DFT results

monoclinic Ga₇Ag₅ in C2/m
functional: DFT (r2SCAN)
states at the Fermi level per eV per atom of its element (Ag 4d): 0.061
states at the Fermi level per eV per atom of its element (Ga 4s): 0.081
states at the Fermi level per eV per atom of its element (Ga 4p): 0.34

rhombohedral SnGa₂SrO₆ in R3̄
functional: r2SCAN shifted to the HSE06 gap
onset of direct absorption at 1 per μm: 5.13 eV
calculated onset above band gap: 0.26 eV
onset of direct absorption at 10 per μm: 5.68 eV
direct absorption at 589 nm: 0.00 per μm
efficiency of an ideal solar cell 0.5 μm thick by direct absorption: 0.0 %

BaPtSi2 in R-3m
functional: DFT (r2SCAN)
electrons per atom (filled shells, Ba 5p): 6.0
band centre from the Fermi level (filled shells, Ba 5p): -13.56 eV
electrons per atom (filled shells, Pt 5d): 9.0
band centre from the Fermi level (filled shells, Pt 5d): -4.27 eV
electrons per atom (filled shells, Si 3p): 3.1
band centre from the Fermi level (filled shells, Si 3p): -3.38 eV

tetragonal Ni₂CrHg₅O₈ in P4/mmm
functional: SevenNet-0 (machine-learned potential)
lowest optical phonon at the zone centre (negative if imaginary): -60.74 cm⁻¹

trigonal AlScTeO₆ in P3̄1c, Mg at the Al position, under the most favorable growth conditions for the defect
functional: r2SCAN with HSE06 band edges
remark: further charges may be stable
formation energy with Fermi level in mid gap: 0.54 eV

monoclinic AuKTe₃ in C2/c
functional: r2SCAN+rVV10
nearest neighbours (Au–Te): 2.61 Å
nearest neighbours (Te–Te): 2.83 Å
nearest neighbours (K–Au): 3.25 Å

Pb3CrO6 in P21
functional: hybrid DFT (HSE06)
magnetic moment: 0.00 μB/atom

rhombohedral Pd₇P₃ in R3̄
functional: DFT (r2SCAN)
elastic constant (C15): -1.2 GPa

rhombohedral ordered CdSe₀.₆Te₀.₄ in R3m, ε_[0001] = -0.75%, uniaxial
functional: hybrid DFT (HSE06)
lowest optical phonon at the zone centre (negative if imaginary): 22.50 cm⁻¹

monoclinic Au₄CoFe in Pm
functional: MACE-MPA-0 (machine-learned potential)
volume: 16.3 Å³/atom

cubic KClO₄
functional: DFT (r2SCAN)
nearest neighbours (Cl–O): 1.45 Å
nearest neighbours (K–O): 3.13 Å

Pd3AuBi6Sb2 in R-3
functional: SevenNet-0 (machine-learned potential)
remark: without LO-TO splitting
highest zone-center phonon: 131 cm-1

BaCaWF7 in P21/c
functional: hybrid DFT (HSE06)
calculated least direct gap: 3.81 eV

orthorhombic La₂Sr₂O₅ in Cmce
functional: hybrid DFT (HSE06)
calculated least direct gap: 4.95 eV
calculated band gap with spin-orbit coupling: 4.92 eV

rhombohedral Y₅C in R3̄m, ε_[11̄00] = +1.2%, uniaxial
functional: DFT (r2SCAN)
volume: 28.5 Å³/atom

orthorhombic BiLa₃S₆ in Cmc2₁
functional: hybrid DFT (HSE06)
calculated least direct gap: 2.41 eV
calculated band gap with spin-orbit coupling: 1.99 eV
calculated least direct gap with spin-orbit coupling: 2.15 eV

monoclinic Ag₅Cr in C2/m
functional: DFT (r2SCAN)
magnetic moment: 0.00 μB/atom

tetragonal CuBaTeF in P4/nmm
functional: HSEsol
lattice constant a: 4.378 Å
lattice constant c: 9.301 Å
experimental value: a = 4.43, c = 9.371 Å (cell quoted from ICSD entry 245624)

orthorhombic Ti₂ZrAs in Cmcm
functional: DFT (r2SCAN)
elastic constant (C11): 205 GPa
elastic constant (C12): 80.3 GPa
elastic constant (C13): 110 GPa
elastic constant (C22): 276 GPa
elastic constant (C23): 73.9 GPa
elastic constant (C33): 224 GPa

tetragonal PrOBr in P4/nmm, Mg at the Pr position
functional: r2SCAN+rVV10 with HSE06 band edges
unpaired electrons outside 4f shells (charge +1): 0.00
unpaired electrons outside 4f shells (charge 0): 1
unpaired electrons outside 4f shells (charge -1): 0.00

orthorhombic PdNiO₃ in Imm2
functional: r2SCAN+U
resistivity times mean free path along worst axis: 826 ×10⁻¹⁶ Ω m²

trigonal Zn₂PbSe₂Te in P3m1
functional: TASK
calculated smallest direct gap: 1.690 eV

cubic NaI in Fm3̄m
functional: MS2
bulk modulus: 16 GPa
experimental value: bulk modulus = 14.87 GPa (NaCl structure, ultrasonic)

tetragonal AlPtRuTi(110) surface in P4mm, 4.4 Å thin film
functional: hybrid DFT (HSE06)
remark: doubtful: it includes the strain energy of another functional's geometry
surface energy: 1.92 J/m2

monoclinic WVPbO₆ in C2
functional: r2SCAN+U
mean Bader charge (Pb): 1.58 e
mean Bader charge (V): 2.22 e
mean Bader charge (W): 3.19 e
mean Bader charge (O): -1.16 e

epsilon-HfH₂, mobile holes (h⁺)
functional: r2SCAN + spin-orbit coupling
remark: The undoped crystal's own electrons and holes change the coefficient by 10 μV/K or more up to 10²¹ per cm³ at 300 K, up to 10²¹ at 600 K and up to 10²¹ at 900 K, and the second set's often at heavier doping and lower temperature too. Those values, of which some even have their sign reversed, hang on the overlap, and on giving electrons and holes the same relaxation time. r2SCAN can close a real gap. HSE06 gives these bands no gap
Seebeck coefficient at 900 K (doping 1e+18 per cm³): -17 μV/K
Seebeck coefficient at 900 K (doping 1e+19 per cm³): -17 μV/K
Seebeck coefficient at 900 K (doping 1e+20 per cm³): -17 μV/K
Seebeck coefficient at 900 K (doping 1e+21 per cm³): -13 μV/K

monoclinic TiScLa₂O₆ in P2₁/c
functional: r2SCAN+U
calculated least direct gap slope with log volume: 5.67 eV
log moment slope with log volume: 0.15
hydrostatic bulk modulus: 166 GPa

Mg2ZnTe3 in Cc, Li on Zn's site
functional: r2SCAN+rVV10 with HSE06 band edges
remark: further charges may be stable
transition level above valence band (0/-1): 0.46 eV
transition level below conduction band (0/-1): 2.47 eV

C in R-3m
functional: HSE06 + spin-orbit coupling
undoped Seebeck coefficient (a, 300 K): -5 μV/K
undoped Seebeck coefficient (a, 600 K): -4 μV/K
undoped Seebeck coefficient (a, 900 K): -3 μV/K
undoped Seebeck coefficient (c, 300 K): 7 μV/K
undoped Seebeck coefficient (c, 600 K): 15 μV/K
undoped Seebeck coefficient (c, 900 K): 22 μV/K

Nb3MoSeS7 in R3m
functional: r2SCAN+rVV10
remark: metallic, and in good metals electrons carry most of the heat
bulk over shear modulus: 1.73
longitudinal sound speed: 4.44 km/s
transverse sound speed: 2.53 km/s
mean sound speed: 2.82 km/s
Debye temperature: 311 K
minimum lattice thermal conductivity: 0.73 W/(m K)

cubic CrFr₃H₆ in Fm3̄m
functional: DFT (r2SCAN)
energy above hull: 0.0 meV/atom
density: 5.79 g/cm³
formation energy with spin-orbit coupling: -0.237 eV/atom

tetragonal CuPt₅Pd₄ in P4/mmm
functional: DFT (r2SCAN)
log moment slope with log volume: 12.2
hydrostatic bulk modulus: 219 GPa